Computed values

[WC] GaAu2Ni in Pmmm, no. 47: density of states within about 0.2 eV of the Fermi energy = 0.606 states/eV per atom, ⟨vF⟩ = 5.022 10⁵ m/s
[GGA-PBEsol] W3Ta2N5 in P-6m2, no. 187: C33 = 755.4 GPa, C44 = 161.1 GPa, Poisson's ratio (Voigt–Reuss–Hill average) = 0.276, polycrystalline longitudinal elastic wave velocity vl = 6.436 km/s, isotropic aggregate VS = 3.580 km/s, Debye temperature ΘD from the average sound velocity = 545.9 K
[r²SCAN+U shifted to the HSE06 gap] ZnMoF6 in P-31c: refractive index perpendicular to the c axis at 589 nm = 1.64, refractive index along the c axis at 589 nm = 1.67
[AM05] CeRhAs in Pnma: mean atomic volume = 19 Å³ per atom [observed: volume = 19.92 Å³/atom (diffraction)]
[r²SCAN] ordered Hf0.5Ti2.5Fe2 in P4/mmm, no. 123: average QTAIM charge of Hf = -0.33 e, average QTAIM charge of Ti = 1.17 e, average QTAIM charge of Fe = -1.37 e
[GGA-PBEsol] Hf2Y2N3 in R-3m, no. 166: modulus of rigidity = 115 GPa, modulus of elasticity in tension = 285 GPa
[r²SCAN] tetragonal zinc phosphide: formation energy relative to the convex hull = 0.0 meV atom⁻¹, cohesive energy of the solid = 2.51 eV/atom, density ρ = 4.69 g/cm3 [observed: density = 4.55 g/cm³ (tetragonal, 286 K)]
[r²SCAN] Cu2RhMg3 in P4/mmm, no. 123: average QTAIM charge of Mg = 1.56 e, average QTAIM charge of Rh = -1.91 e, average QTAIM charge of Cu = -1.39 e
[PBEsol+U] SnZnEr in P63/mmc, no. 194: magnetic moment = 1.0 μ_B/atom
[r²SCAN+U] CrBaF6 in C2/m, no. 12: rate of change of the band gap with pressure = -10.1 meV/GPa, computed slope of Eg versus the natural logarithm of volume = 0.60 eV, computed volume deformation potential of the minimum direct band gap = 0.60 eV, d ln M/d ln V = 0.08, bulk modulus = 59.1 GPa
[r²SCAN+rVV10 and r²SCAN] Sr6P3N in R-3, no. 148: frequency of the most intense IR-active phonon = 220 1/cm, maximum IR mode intensity = 1389 km/mol, total integrated IR intensity = 5479 km/mol, highest longitudinal-optic (LO) polar mode frequency = 368 1/cm
[r²SCAN] Nb4GeC2Sb in P-6m2: Ge-site Vzz = -12.8 ×10²¹ V/m², Ge-site field-gradient asymmetry parameter = 0.00, magnitude of CQ(Ge) = 60.6 MHz, highest pure quadrupole resonance frequency of germanium = 10.1 MHz, C-site Vzz = 0.08 ×10²¹ V/m², C-site field-gradient asymmetry parameter = 0.00
[GGA-PBEsol] CoMoVTi in F-43m, no. 216: Debye temperature ΘD from the average sound velocity = 498.1 K
[HSE] TaP4S6Cl5 in P-1: computed electronic band gap = 3.0 eV
[GGA-PBEsol] Cs2Ag2TiS4 in C222: harmonic average of the effective mass of holes over crystal directions = 0.819 m0, Voigt–Reuss–Hill shear modulus = 16.23 GPa, modulus of elasticity (Hill average) = 40.90 GPa, Poisson's ratio (Voigt–Reuss–Hill average) = 0.260, polycrystalline longitudinal elastic wave velocity vl = 3.322 km/s
[r²SCAN+rVV10] tetragonal SnO2(101)/palmierite-type Sr3V2O8(0001) junction: ideal work of separation = 1.25 J/m^2, minimum distance across the interface d_min = 2.09 Å, interface dipole Δ = 4.33 eV
[r²SCAN with HSE06 band edges] ReNa3Rb2O6 in C2/m, no. 12, N dopant on an O site, 8j site at (0.22, 0.37, 0.7): zero-phonon line for hole capture in charge state -1 = 2.07 eV, reorganization energy for hole capture by the q = -1 defect = 1.05 eV, average phonon energy for hole capture in charge state -1 = 36 meV, lower bound on the Huang–Rhys factor S for hole capture in charge state -1 = 29.3, classical barrier height Eb for nonradiative h⁺ capture at q = -1 = 0.25 eV, luminescence band maximum for radiative capture of a hole by the defect with charge -1 = 1.03 eV
[r²SCAN+rVV10] Ba4P2O in Cmce, no. 64: electron DOS mass mde = 0.57 m0, CB effective density of states at room temperature = 1.1e+19 cm^-3, ΔE to next CB = 0.35 eV, effective mass of holes = 1.0 m0, hole density-of-states effective mass = 2.0 m0, valence band effective density of states Nv at room temperature = 7.3e+19 cm^-3
[r²SCAN] Ni12CrSb3 in P4/mmm, no. 123: Cr 3d contribution to N(EF) in states per eV per Cr atom = 1.82, Ni 3d contribution to N(EF) in states per eV per Ni atom = 0.67, Sb 5s contribution to N(EF) in states per eV per Sb atom = 0.016, Sb 5p contribution to N(EF) in states per eV per Sb atom = 0.32
[r²SCAN+rVV10] cubic RuAl(100)/layered hexagonal MgMoN2(10-12) junction (remark: this method failed a lab check: work of separation): ideal work of separation = 4.78 J/m^2
[HSE] AuPt3O6 in Cmmm, no. 65: computed energy gap for one spin direction = 1.24 eV
[r²SCAN] ScW7Mo24 in Fm-3m: bulk modulus B = 272 GPa
[r²SCAN] Al4Ir2RuLa in R-3m, no. 166: modulus of rigidity = 71.1 GPa, modulus of elasticity in tension = 181 GPa, Poisson's ratio (μ) = 0.27, density ρ = 8.76 g/cm3, bulk modulus = 126 GPa, universal anisotropy index (5G_V/GR + KV/KR − 6) = 0.87
[r²SCAN] Ag2SiS3 in P21/c: average QTAIM charge of Ag = 0.45 e, average QTAIM charge of Si = 2.67 e, average QTAIM charge of S = -1.19 e
[r²SCAN] CoNi12Al3 in P4/mmm: volume magnetization μ0M = 0.47 T, spin polarization ratio at the Fermi level = -62 %
[vdW-DF-cx] KGaH4 in F-43m: enthalpy of formation = -0.2 eV/atom
[HSE] Rb2SO2F4 in I4/mmm, no. 139: lowest zone-center optical phonon frequency (negative if imaginary) = 63.79 1/cm
[r²SCAN] Ru6Al5Si in Cmmm: mean atomic volume = 13 Å³ per atom
[r²SCAN] IrRuLaB2 in I-4m2, no. 119, Mössbauer hyperfine parameters of 193Ir: Ir isomer shift relative to Ir metal = 0.67 mm/s
[r²SCAN+U] Na2CoSi4O10 in P-1: number of electrons in occupied 3d states per Co atom = 7.2, band center ε_3d − E_VBM of occupied Co states = -2.30 eV, number of electrons in occupied 3p states per Si atom = 0.9, band center ε_3p − E_VBM of occupied Si states = -5.91 eV, number of electrons in occupied 2p states per O atom = 5.2, band center ε_2p − E_VBM of occupied O states = -4.01 eV
[r²SCAN] YBaSi4N7 in P63mc, no. 186: Pugh ratio (K/G) = 1.56, P-wave velocity VP = 8.55 km/s, shear sound velocity = 5.02 km/s, average acoustic velocity = 5.57 km/s, Debye temperature (ΘD) = 723 K, minimum lattice thermal conductivity κ_min = 2.0 W/mK
[r²SCAN+rVV10] PaRb3Se4 in Cmmm, no. 65: computed electronic band gap = 1.4 eV